Calculated properties

ordered Al0.5Ga0.5Te in #8 by TM (remark: doubtful) → mean electron mass 0.28 m_e
HfPt2Zn3 intermetallic in #191 by r2SCAN → states at Fermi level with spin-orbit coupling 0.54 per eV per atom, cohesive energy with spin-orbit coupling 4.09 eV/atom
ordered CaZr0.5Ti0.5SiO5 in #2, La at the Ca position, at the chemical potential limit most favorable to the defect by r2SCAN with HSE06 band edges (remark: further charges may be stable) → formation energy with Fermi level at valence band top (charge +1) -3.69 eV, formation energy with Fermi level at valence band top (charge 0) 0.14 eV
CaAuP (calcium gold phosphide) in #194, (0001) surface plane, a half layer of Ca termination above AuP by r2SCAN → work function 1.7 eV
BxSb1−xN (x = 0.929) in #11, randomly mixed alloy by HSE06 (remark: The cell didn't keep the structure that is given, since its atoms moved up to 1.6 Å from their sites, the atoms of one kind of site moved 0.34 Å together and it was strained by 21%, so its values are those of a distorted form) → computed band gap 4.5 eV
AgCuZrTe3 (silver copper zirconium telluride) in #12, CB electrons by r2SCAN + spin-orbit coupling (remark: The undoped crystal's own electrons and holes change the coefficient by 10 μV/K or more up to 10¹⁸ per cm³ at 300 K, up to 10¹⁹ at 600 K and up to 10²⁰ at 900 K, and the second set's often at heavier doping and lower temperature too. Those values, of which some even have their sign reversed, hang on the gap, and on giving electrons and holes the same relaxation time. r2SCAN usually makes a gap too narrow. HSE06 gives these bands a gap of 0.54 eV) → Seebeck coefficient at 300 K (doping 1e+18 per cm³) -526 μV/K, Seebeck coefficient at 300 K (doping 1e+19 per cm³) -390 μV/K, Seebeck coefficient at 300 K (doping 1e+20 per cm³) -190 μV/K, Seebeck coefficient at 300 K (doping 1e+21 per cm³) -21 μV/K
Ca2CN2O in #166 by MACE-MPA-0 (machine-learned potential) → shear modulus (Hill average) 25.78 GPa, Young's modulus (Hill average) 69.12 GPa, elastic constant C11 106.8 GPa, elastic constant C12 45.04 GPa, elastic constant C13 46.77 GPa, elastic constant C33 175.6 GPa
GdPt2Sn in P63/mmc by r2SCAN → volume 20 Å³/atom; vs experiment: volume = 20.15 Å³/atom (diffraction)